DFT results

[HSE06] SrBi2S4 (space group Cmcm): onset of strong absorption (10 per μm) = 2.505 eV, reflectance at 589 nm = 33.18 %, refractive index at 589 nm = 3.713, extinction coefficient at 589 nm = 0.126, refractive index at 193 nm = 1.213, extinction coefficient at 193 nm = 1.575
[r2SCAN+rVV10 with HSE06 band edges] Ag2Al2Te3S (space group C2), V(S) center: transition level above valence band (+2/0) = 0.18 eV, transition level below conduction band (+2/0) = 1.97 eV, transition level above valence band (0/-1) = 1.62 eV, transition level below conduction band (0/-1) = 0.54 eV, transition level above valence band (-1/-2) = 2.03 eV, transition level below conduction band (-1/-2) = 0.12 eV
[DSH] C16H28N2O2Zn (space group C2): theoretical band gap = 5.80 eV
[r²SCAN] FeCuZn4 (space group Cmmm): reflectance (450 nm) = 59 %, reflectance (550 nm) = 57 %, reflectance (633 nm) = 56 %, reflectance (650 nm) = 56 %
[r2SCAN with HSE06 band edges] LaCuS2 (space group P21/c), interstitial La: transition level above valence band (+3/+2) = 1.42 eV, transition level below conduction band (+3/+2) = 0.77 eV, transition level above valence band (0/-1) = 2.04 eV, transition level below conduction band (0/-1) = 0.15 eV
[r2SCAN+rVV10] C15H18N4O3 (space group P21): hole mass (along b) = 6.1 m_e, hole mass (at 3° from [101]) = 9.6 m_e, hole mass (at 14° from [10−1]) = 25 m_e
[r2SCAN+rVV10 with HSE06 band edges] CsCdAsSe3 (space group P21/c), V(Cs) center, at the chemical potential limit most favorable to the defect (remark: further charges may be stable): formation energy with Fermi level at valence band top (charge 0) = 1.37 eV, formation energy with Fermi level at valence band top (charge -1) = 1.92 eV
[r2SCAN+rVV10 shifted to the HSE06 gap] Rb3PrNd2Te6 (space group C2/m) (remark: 4f levels left out): theoretical onset above band gap = 0.72 eV, onset of direct absorption at 10 per μm = 2.76 eV, direct absorption at 589 nm = 0.00 per μm, efficiency of an ideal solar cell 0.5 μm thick by direct absorption = 7.0 %
[r²SCAN] Ta3AsP6O24 (space group R3): bulk over shear modulus = 1.54, longitudinal sound speed = 5.01 km/s, transverse sound speed = 2.96 km/s, mean sound speed = 3.27 km/s, Debye temperature = 402 K, minimum lattice thermal conductivity = 1.0 W/(m K)
[r²SCAN] AgInGa (space group Pmmm): unscreened plasma energy of free electrons = 6.66 eV, least unscreened plasma energy over polarisations = 6.25 eV, lowest plasmon = 12.08 eV, plasmonic quality −ε1/ε2 at 633 nm = 0.58, sunlight absorbed by an opaque piece = 24 %, daylight through a 10 nm film = 14 %
[HSE06] TiV3O9 (space group Cc) (remark: the magnetic order is undecided): net moment = 0.08 μB/atom
[r2SCAN+rVV10] anti-Ruddlesden-Popper Ca4Sb2O (space group I4/mmm): volume = 25.2 Å³/atom; vs measured: volume = 25.53 Å³/atom (diffraction)
[r2SCAN+U] TlBaMoF6 (space group P-31c): energy above hull = 56 meV/atom, density = 5.66 g/cm³, formation energy with spin-orbit coupling = -3.019 eV/atom
[GGA-PBEsol] Co2CrGa Heusler alloy: electron phonon coupling lambda (carriers by spin, minority) = 0.021, transport electron phonon coupling (carriers by spin, minority) = 0.021
[r2SCAN with HSE06 band edges] ZnSiAsP (space group Cc), Nb(Si) center: zero phonon line (electron capture at charge +1) = 1.24 eV, relaxation energy (electron capture at charge +1) = 0.08 eV, emission peak if radiative (electron capture at charge +1) = 1.15 eV, emission width at 300 K (electron capture at charge +1) = 0.15 eV
[GGA-PBEsol] ThRuInH2 (space group P63/mmc), (11-23) face: surface energy = 1.13 J/m2
[r²SCAN] Ti3Cu4Si4 (space group Immm): resistivity times mean free path along worst axis = 28.5 ×10⁻¹⁶ Ω m², spin polarisation of current = -11 %
[r2SCAN+rVV10] C7H3NO4Zn (space group Pna21): shear modulus = 11.6 GPa, Young's modulus = 30.8 GPa, Poisson ratio = 0.32, density = 2.22 g/cm³, hydrostatic bulk modulus = 23.2 GPa, universal anisotropy index = 4.2
[r2SCAN+U] CrSn(SO4)2 (space group C2/m): bulk modulus = 60 GPa
[r²SCAN] NaTl (space group Fd-3m): unscreened plasma energy of free electrons = 3.66 eV, lowest plasmon = 9.62 eV, plasmonic quality −ε1/ε2 at 633 nm = 0.78, sunlight absorbed by an opaque piece = 35 %, daylight through a 10 nm film = 21 %, mean interband ε2 from 800 to 2500 nm = 30
[r2SCAN with HSE06 band edges] ZnGa4As4S (space group R3m), V(S) center: emission width at 300 K (electron capture at charge +2) = 0.42 eV
[r²SCAN] sursassite (Mn2Al3Si3O11(OH)3): cohesive energy = 5.71 eV per atom
[r²SCAN] Ca3NiAl3Sn2 (space group P-62m): states at Fermi level with spin-orbit coupling = 0.33 per eV per atom
[r²SCAN] Zr5Al11 (space group P4mm): bulk modulus = 109 GPa